Computed values

According to DFT-r2SCAN, Zr₃Cu₃GeSi₂ [Fmmm] has a mean atomic volume of 15.8 Å3/atom.
According to DFT-r2SCAN, Ti2Ge3Si [Pmma] has a mean atomic volume of 15.6 Å3/atom.
According to DFT-r2SCAN, MgPtGe [Pnma] has a mean atomic volume of 17.0 Å3/atom.
At the DFT-r2SCAN level, YTlTe₂ [R3̄m] shows a mean atomic volume of 35.0 Å3/atom.
At the DFT-r2SCAN level, Ca₂Ir₃Ge₅ [Ibam] shows a mean atomic volume of 18.1 Å3/atom.
At the DFT-r2SCAN level, Yb₃Pt₄ [R3̄] shows a mean atomic volume of 19.9 Å3/atom. In experiments on it, the volume is 19.28 Å³/atom (diffraction).
According to DFT-r2SCAN, KTaP₂ [I4̄2d] has a mean atomic volume of 30.9 Å3/atom.
At the DFT-r2SCAN level, Au₅Sn [C2/m] shows a mean atomic volume of 18.4 Å3/atom. Experiment gives Au5Sn (R32) a volume of 17.88 Å³/atom (diffraction).
According to DFT-r2SCAN, Ta₅Fe₄Ru [P4/mmm] has a mean atomic volume of 14.7 Å3/atom.
According to DFT-r2SCAN, Ti3MnC2 [P63/mmc] has a mean atomic volume of 12.6 Å3/atom.
According to SevenNet-l3i5 (machine-learned potential), Ca2Mg3Au [R-3m] has a mean atomic volume of 25.4 Å3/atom.
According to DFT-r2SCAN, Ti₅Au₂Si₂ [Cmce] has a mean atomic volume of 16.4 Å3/atom.
At the vdW-DF-cx level, KTiO3 [C2/m] shows a mean atomic volume of 12.3 Å3/atom.
According to DFT-PBEsol, Au₅InAl₄ [P4/mmm] has a mean atomic volume of 17.0 Å3/atom.
According to revTPSS, Mn2GaGe [Fm-3m] has a mean atomic volume of 12.2 Å3/atom.
According to r2SCAN+rVV10, Cu₂SnI₄ [C2/m] has a mean atomic volume of 33.5 Å3/atom.